orthorhombic NaIn(TeO3)2 (space group No. 61) / vdW-DF2 / atomic volume 16.4 A^3/atom [expt.: volume = 14.96 Å³/atom (298 K, diffraction)]